Sr1.8Ca0.2CuO3 (Immm), random alloy | DFT (r2SCAN) | E_f: -2.3 eV/atom
TlAgOsCl6 (C2) | r2SCAN+rVV10 | Vzz at the Tl nucleus: 5.49 ×10²¹ V/m² | asymmetry parameter of the electric field gradient at Tl: 0.28 | Vzz at the Ag nucleus: -6.89 ×10²¹ V/m² | asymmetry parameter of the electric field gradient at Ag: 0.60
Lu2Si2Se7 (C2/m) | MACE-MPA-0 (machine-learned potential) | polycrystalline shear modulus in the Voigt-Reuss-Hill approximation: 19.95 GPa | Young's modulus (Voigt–Reuss–Hill average): 52.23 GPa | Voigt-Reuss-Hill Poisson ratio ν_VRH: 0.309 | polycrystalline P-wave velocity: 3.769 km/s | shear sound speed (polycrystalline): 1.981 km/s | Debye temperature ΘD from the average sound velocity: 216.0 K
chalcopyrite AlAgTe₂, V(Al), in the growth that favours it most | r2SCAN+rVV10 with HSE06 band edges | defect formation energy at the valence band maximum (q = +3): 2.31 eV | defect formation energy at the valence band maximum (q = +2): 2.26 eV | defect formation energy at the valence band maximum (q = +1): 2.31 eV | defect formation energy at the valence band maximum (q = 0): 1.83 eV | defect formation energy at the valence band maximum (q = -1): 2.24 eV | defect formation energy at the valence band maximum (q = -2): 3.12 eV
tetragonal ZnTaTi₂C (P4/mmm, #123) | DFT (r2SCAN) | Vzz at the Ti nucleus: -12.1 ×10²¹ V/m² | asymmetry parameter of the electric field gradient at Ti: 0.24 | magnitude of the Ti quadrupole coupling constant: 72.0 MHz | max. NQR freq. (Ti): 15.3 MHz | Vzz at the Ta nucleus: -66.2 ×10²¹ V/m² | asymmetry parameter of the electric field gradient at Ta: 0.00
rhombohedral ZnFeTiP₃O₁₂ (R3c, #161) | r2SCAN+U | bulk modulus B0: 146 GPa
tetragonal ZrHf₂GeO₈ (I4̄2m, #121) | DFT (r2SCAN) | ε_inf: 4.61 | ionic part of the relative permittivity: 18.6 | n: 2.15 | optical birefringence: 0.072 | sub-gap reflectivity R: 0.133 | electronic polarizability volume: 17.0 Å³ per formula unit
monoclinic BiSn (C2/m, #12) | r2SCAN+rVV10 | intraband plasma frequency: 8.40 eV | Fermi-surface rms average of vF: 13.4 ×10⁵ m/s | bulk resistivity × electron mean free path: 9.79 ×10⁻¹⁶ Ω m² | lowest Drude plasma frequency: 8.00 eV | largest principal value of ωp: 8.62 eV | ρ × λ (best axis): 9.00 ×10⁻¹⁶ Ω m²
pyrochlore Sn₂Lu₂O₇, Sb(Sn), in the growth that favours it most | r2SCAN with HSE06 band edges | defect formation energy at mid-gap: -0.97 eV
rhombohedral SnAg₄P₁₀ (R3m, #160) | DFT (r2SCAN) | calculated fundamental gap including spin–orbit effects: 0.00 eV
orthorhombic Zn₆Pd₅Ni (Cmmm, #65) | DFT (r2SCAN) | calculated bandgap: 0.0 eV
rhombohedral AlLaO₃, N(O) | r2SCAN with HSE06 band edges (remark: further charges may be stable) | number of unpaired electrons per defect of charge +3: 0.00 | number of unpaired electrons per defect of charge +1: 2 | number of unpaired electrons per defect of charge 0: 1 | number of unpaired electrons per defect of charge -1: 0.00
trigonal RhLiSe₂ (P3̄m1, #164) | DFT (PBEsol) (remark: without LO-TO splitting) | maximum zone-center phonon frequency (no LO-TO splitting): 307 cm-1
TlAg2UCl8 (P-1) | r2SCAN+U shifted to the HSE06 gap | zero-frequency electronic refractive index: 1.94 | ε_inf: 3.78 | refractive index n (λ = 589 nm): 2.04 | Δn(λ → ∞): 0.167 | Δn at 589 nm: 0.184 | photon energy hν at the 1 per micron onset of direct absorption: 1.61 eV
C10H22N2O4Zn (C2/c) | r2SCAN+rVV10 | Vzz at the N nucleus: -8.36 ×10²¹ V/m² | asymmetry parameter of the electric field gradient at N: 0.02 | magnitude of the N quadrupole coupling constant: 4.13 MHz | max. NQR freq. (N): 3.12 MHz | Vzz at the Zn nucleus: -4.25 ×10²¹ V/m² | asymmetry parameter of the electric field gradient at Zn: 0.75
orthorhombic Pd₄Mg₄Sr₃ (Immm, #71) | DFT (r2SCAN) | V/N: 24 Å³ per atom
1T-Ta2CS2 (P-3m1) | r2SCAN+rVV10 | imaginary part of the dielectric constant due to interband transitions at 3 eV: 11 | imaginary part of the dielectric constant due to interband transitions at 5 eV: 12
(311) cubic Pt₆Co₂B surface (Fm3̄m, #225) | DFT (r2SCAN) | surface formation energy: 1.7 J/m²
orthorhombic LuTeCl (Pmmn, #59) | hybrid DFT (HSE06) | calculated smallest valence-to-conduction band separation at the same k-point: 2.10 eV | calculated fundamental gap including spin–orbit effects: 1.70 eV | calculated minimum vertical band gap in the presence of SOC: 2.01 eV
orthorhombic Pb₂HfGeO₈ (Cmm2, #35) | PET-OMat-S (machine-learned potential) | bulk modulus B0: 156 GPa
HfTi3N4 (Pm-3m) | hybrid DFT (HSE06) | calculated bandgap: 0.0 eV
cubic Rh₂TiMg (Fm3̄m, #225) | DFT (r2SCAN) | intraband plasma frequency: 2.30 eV | Fermi-surface rms average of vF: 4.80 ×10⁵ m/s | bulk resistivity × electron mean free path: 47.0 ×10⁻¹⁶ Ω m²
tetragonal CdFe₂Mn (P4/mmm, #123) | DFT-LDA (remark: doubtful) | polycrystalline shear modulus in the Voigt-Reuss-Hill approximation: 70.21 GPa | Young's modulus (Voigt–Reuss–Hill average): 183.6 GPa | elastic stiffness constant C11: 217.4 GPa | elastic stiffness constant C12: 170.5 GPa | elastic stiffness constant C13: 129.4 GPa | elastic stiffness constant C33: 171.2 GPa
tetragonal BiSn₂La₄ (I4̄2d, #122) | DFT (r2SCAN) | bulk modulus B0: 50 GPa
monoclinic TiAl₄O₈ (C2/m, #12) | r2SCAN+rVV10 | bulk modulus B0: 187 GPa
(001) orthorhombic Al₅Ru₆Mo surface (Immm, #71) | the study of adsorption in HSE06 (starting from r2SCAN's structures) | adsorption energy E_ads of CO calculated with the HSE06 hybrid functional: -2.271 eV
monoclinic GeSbCl (P2/m, #10) | r2SCAN+rVV10 | nearest-neighbour Ge–Cl distance: 2.21 angstrom | nearest-neighbour Ge–Sb distance: 2.67 angstrom
rhombohedral IrCsF₆ (R3̄, #148) | DFT (r2SCAN) | calculated smallest valence-to-conduction band separation at the same k-point: 0.50 eV | calculated fundamental gap including spin–orbit effects: 0.46 eV
trigonal MgY₆Si₂S₁₄ (P3, #143) | DFT (r2SCAN) | shear modulus G: 37.0 GPa | tensile modulus: 94.7 GPa | Poisson ratio: 0.28 | theoretical density: 3.68 g cm⁻³ | bulk modulus under hydrostatic loading: 71.9 GPa | universal anisotropy index A^U: 0.63; vs measured: MgY6Si2S14 (hexagonal, P63): density = 3.745 g/cm³ (single crystal, calculated from X-ray cell)
tetragonal ordered MgSe₀.₅S₀.₅ (I4̄2d, #122), at 300 K | DFT (r2SCAN) | percentage ratio of third-order to harmonic forces under classical thermal sampling: 21 | % of heat-carrying phonon scattering from 4ph processes: 9 | Wigner coherence term as a percentage of total κL: 1
monoclinic AgAuTe₄ (P2/c, #13) | DFT (PBEsol) | V/N: 27 Å³ per atom; vs measured: volume = 27.81 Å³/atom (diffraction)
Ga4Se3S (P63mc), S vacancy, in the growth that favours it most | r2SCAN+rVV10 with HSE06 band edges | defect formation energy at mid-gap: 1.88 eV